Calculated properties

formula	space group	case	theory	remark	result	lab value
film of Ti₂N(110) on Y₂GeO₅(20-1)	-	-	r2SCAN+rVV10	-	shortest distance across 1.87 Å; interface dipole 0.75 eV	-
CsRbPtH₂	R3m	-	r2SCAN+rVV10	-	volume 29.3 Å³ per atom	-
glaserite-type K₃NaCr₂O₈	-	conduction-band electrons	HSE06 + SOC	The electrons are so heavy that they may hop rather than move in bands, which the calculation assumes	Seebeck coefficient at 900 K (doping 1e+18 per cm³) -851 μV/K; Seebeck coefficient at 900 K (doping 1e+19 per cm³) -652 μV/K; Seebeck coefficient at 900 K (doping 1e+20 per cm³) -454 μV/K; Seebeck coefficient at 900 K (doping 1e+21 per cm³) -255 μV/K	-
ZnAs	Pbca	conduction-band electrons	HSE06 + SOC	-	highest power factor over relaxation time (300 K) 13 ×10¹⁰ W/(m K² s); highest power factor over relaxation time (600 K) 37 ×10¹⁰ W/(m K² s); highest power factor over relaxation time (900 K) 66 ×10¹⁰ W/(m K² s)	-
stannite-type Cu₂ZnSiS₄	-	-	HSE	-	calculated band gap 2.56 eV	Cu2ZnSiS4 (wurtz-stannite, Pmn21): band gap 2.97 eV (300 K, indirect)
MgFeRhO₄	P4₁22	-	r2SCAN+U	-	shear modulus 57.6 GPa; Young's modulus 156 GPa; Poisson ratio 0.36; density 5.36 g/cm³; hydrostatic bulk modulus 181 GPa; universal anisotropy index 0.30	-
CuPt-type InGaP₂	-	conduction-band electrons	r2SCAN + SOC	-	highest power factor over relaxation time (300 K) 6.4 ×10¹⁰ W/(m K² s); highest power factor over relaxation time (600 K) 24 ×10¹⁰ W/(m K² s); highest power factor over relaxation time (900 K) 49 ×10¹⁰ W/(m K² s)	-
Mg₈Co	I4/mmm	-	r2SCAN + SOC	-	magnetic anisotropy constant 0.044 MJ/m³; magnetic anisotropy energy 0.051 meV per magnetic atom	-
EuMn₂O₃	P-3m1	-	r2SCAN+U	-	field gradient Vzz (Eu) -16.3 ×10²¹ V/m²; field gradient's asymmetry (Eu) 0.00; quadrupole coupling size (Eu) 355 MHz; highest NQR line (Eu) 107 MHz; field gradient Vzz (Mn) 1.59 ×10²¹ V/m²; field gradient's asymmetry (Mn) 0.00	-
InAl(BO₃)₂	R32	-	evGW0 from r2SCAN	-	least direct gap by evGW0 7.31 eV	-
Ga₃AlPAs₃	P3m1	+2% biaxial (10-10) strain at constant perpendicular cell length	B3PW91	-	calculated band gap 1.78 eV	-
FrSbS₂	C2/c	-	r2SCAN+rVV10	-	electron mass (along b) 0.48 m_e; electron mass (at 5° from a) 0.59 m_e; electron mass (at 5° from the normal to the ab plane) 5.8 m_e	-
FrAu	Fm-3m	-	r²SCAN	-	bulk modulus 10 GPa	-
Rb3HTe	Pm-3m	-	r2SCAN+rVV10	-	bulk modulus 16 GPa	-
Fe3Ga4	C2/m	-	r²SCAN	-	highest phonon frequency 294 cm-1; mean phonon frequency 177 cm-1; Debye temperature of the mean phonon frequency 339 K; widest phonon gap 0 cm-1; zero point energy 32.8 meV/atom; isochoric specific heat at 298 K 0.365 J/(g K)	Debye temperature 230 K (base-centred monoclinic, calorimetric, specific heat)
Ag₂S₃	Fdd2	-	HSE06 + SOC	-	undoped Seebeck coefficient (a, 900 K) 372 μV/K; undoped Seebeck coefficient (c, 900 K) 226 μV/K	-